Calculated properties

When Rb2S (rubidium sulphide) (space group Pnma) is calculated with r²SCAN+rVV10 and r²SCAN, the position of the strongest infrared absorption band is 153 cm^-1, the intensity of the strongest IR band is 148 km/mol, the total IR intensity is 490 km/mol and the highest polar LO phonon frequency is 229 cm^-1.

We ran HSE06 on P 2p3/2 core-level photoemission in AgCu2PS4 (space group Pmn2_1) and found that its binding energy relative to the valence band maximum is 131.29 eV.

We ran PBE0 on Hf-site La complexed with Hf-site Nb in m-hafnia and found that its ε(2+/1+) − Ev is 0.60 eV, its ε(1+/0) − Ev is 0.98 eV, its ε(0/1-) − Ev is 4.38 eV and its ε(1-/2-) − Ev is 5.15 eV.

We ran r²SCAN+rVV10 on YCuNiS4 (space group Cm) and found that its volume is 18.2 Å^3/atom.

We ran r2SCAN on Ca2GaAlO5 (space group Ima2) (at 600 K) and found that its median MFP of heat-carrying phonons is 15 nm, its thermal-conductivity-weighted median phonon group velocity is 4.1 km/s and its median relaxation time of heat-carrying phonons is 2.9 ps.

We ran PBEsol on Cd3HgS4 (space group P3m1) and found that its lowest q = 0 optical phonon frequency ν_opt (minus sign if imaginary) is 26.08 cm^-1, its average lattice thermal conductivity at 300 K is 3.680 W/(m·K), its lattice thermal conductivity perpendicular to the c axis at 300 K is 4.337 W/(m·K), its lattice contribution to the c-axis thermal conductivity at 300 K is 2.367 W/(m·K) and its average lattice thermal conductivity of the isotopically pure crystal at 300 K is 3.782 W/(m·K).

We ran LDA on TiCu3 (space group Pm-3m) (remark: doubtful) and found that its lowest q = 0 optical phonon frequency ν_opt (minus sign if imaginary) is 128.6 cm^-1.

We ran r²SCAN+rVV10 on TlErMgBr6 (space group P-31c) and found that its volume is 33.3 Å^3/atom.

We ran r²SCAN+rVV10 on BaCaMnO4 (space group I4mm) (uniaxial ε_[001] = +1.5%, ε⊥ = 0) (remark: doubtful) and found that its conduction-band effective mass is 0.41 m_0.

When Ti8Mo2NiPd (space group I4/mmm) is calculated with r²SCAN+rVV10, the theoretical electronic band gap is 0.00 eV.

When Rh4AlSi3 (space group R3) is calculated with r2SCAN, the stiffness coefficient c15 is -6.6 GPa.

When the InAs(110) [F-43m]/AlInAs2(100) [P-4m2] [zincblende (110)] interface, coincidence cell 3 is calculated with HSE06 (remark: this method missed its lab check), the band offset VBM(film) − VBM(substrate) is 0.18 eV and the band offset CBM(film) − CBM(substrate) is -0.95 eV.

We ran r2SCAN on Ag2ZnGa (space group P4/mmm) and found that its theoretical electronic band gap is 0.00 eV.

We ran r2SCAN on Hf3Co6Si2 (space group Im-3m) and found that its N(EF) is 0.70 per eV per atom.

When CaSn3S4 (space group Pm) is calculated with r²SCAN+rVV10 and r²SCAN, the αe is 0.554, the binding energy of the electron polaron is 16 meV, the electron polaron effective mass is 0.25 m_0, the Fröhlich coupling constant α for holes is 0.555, the E_bind of the hole polaron is 15 meV and the hole polaron effective mass is 0.23 m_0.

When Al6C3N2 (space group R-3m) is calculated with r2SCAN, the volume is 11.2 Å^3/atom. In the lab, Al6C3N2 (R-3m) shows a volume of 11.08 Å³/atom (diffraction).

We ran r2SCAN on Si-site Ge complexed with a Si antisite on the C site in 4H-silicon carbide (space group P6_3mc) (remark: Ge_Si–Si_C(0) can rearrange into a lower defect) and found that its association energy for Ge_Si^{×} + Si_C^{×} → (Ge_Si–Si_C)^{×} (energy cost of separating the pair) is 0.12 eV.

When FeAl2B2 (space group P4/mbm) is calculated with r2SCAN (remark: the magnetic order is undecided), the max. atomic moment is 0.72 Bohr magnetons, the spontaneous magnetization is 0.00 T, the absolute spin polarisation at the Fermi level is 0.00 % and the magnetic energy difference ΔE = E_other − EFM (lowest-energy other order) is -3 meV per magnetic atom.

When BaSe2S (space group Cc) is calculated with r²SCAN+rVV10, the formation energy relative to the convex hull is 178 meV atom⁻¹, the E_coh per atom is 3.79 eV atom⁻¹ and the calculated density is 4.16 g/cm³.

When tin-119 Mössbauer spectra of Ca3Pt4Sn4 (space group I-43m) is calculated with r2SCAN, the Sn isomer shift relative to CaSnO3 or SnO2 is 1.68 mm/s, the quadrupole splitting (QS) at the Sn site is 1.55 mm/s, the principal component of the electric field gradient at the tin site is -18.7 ×10²¹ V/m² and the Sn quadrupolar asymmetry parameter ηQ is 0.00.

When Zn5Te4S (space group Imm2) is calculated with r2SCAN, the powder SHG coefficient is 34.5 pm/V, the largest nonlinear optical coefficient d with fundamental and second harmonic polarised in the same direction is 51.4 pm/V and the Miller's delta is 0.127 pm/V.

We ran r2SCAN on K3La2Cd4As3Se4 (space group P-3m1) and found that its K0 is 36 GPa.

When a sheet of CdCl2 (space group R-3m) (2 layers) is calculated with rev-vdW-DF2, the cleavage energy Ecl is 0.20 J m⁻².

When Mn3Ti3Te2O16 (space group Cm) is calculated with HSE06, the theoretical direct gap Eg^dir is 1.78 eV and the theoretical band gap in the presence of spin-orbit coupling is 1.71 eV.